Values from experiment

## Mn4N (Pm-3m, 5 atoms per cell, powder, X-ray diffraction)
Measured results
volume of the unit cell: 57.74 Å³

## MgSnO3 (ilmenite, R-3, hexagonal axes, Z = 6, X-ray diffraction)
Measured results
volume of the unit cell: 336.3 Å³